Simulation summary

Hf1 Si1 Ta1 [P4/nmm] by HSE06 (remark: doubtful: it includes the strain energy of another functional's geometry) -> energy of formation -0.74 eV/atom
K4 Pu3 Se8 Th1 [R-3m] by r²SCAN+rVV10 -> electrons per atom (filled shells, Pu 5f) 5.5, band centre from the Fermi level (filled shells, Pu 5f) -0.99 eV, electrons per atom (filled shells, Se 4p) 4.7, band centre from the Fermi level (filled shells, Se 4p) -3.53 eV
Eu1 O4 U1 [R-3m] by r2SCAN -> magnetisation 1.03 T, spin polarisation at Fermi level 100 %
LiOH [P4/nmm] by LAK -> volume 8.7 Å³/atom; vs measured: volume = 9.08 Å³/atom (diffraction)
Cl6 Hg1 Na2 Pb1 [R3], +0.75% uniaxial strain along [1-100] by MACE-MPA-0 (machine-learned potential) -> energy relative to the unstrained cell 0.090 meV/atom, uniaxial stress, positive in tension 0.135 GPa
As2 K1 O8 Pu1 [C2/m] by r2SCAN -> net moment 0.25 μB/atom
silver lanthanum double molybdate [I-4] by r2SCAN -> hole mass (in the ab plane) 9.6 m_e, hole mass (along c) 14 m_e
Co2 Hf2 N5 Nb1 [C2/m] by r2SCAN -> largest atomic moment 1.89 μB, magnetisation 0.00 T, lead of parallel spins over the best other order -39 meV per magnetic atom
Fe4 Pd1 Pt3 [C2/m] by HISS -> net moment 1.83 μB/atom
Br3 Cr1 Rb1 [P-1] by HSE06 -> calculated least direct gap 2.86 eV
Ag1 Pt4 Y1 [F-43m] by r2SCAN -> wavelength (dip in reflectance) 530 nm, reflectance (dip in reflectance) 54 %
Cl4 La4 Se3 Te1 [Fmm2] by r²SCAN+D3(BJ) -> volume 32.5 Å³/atom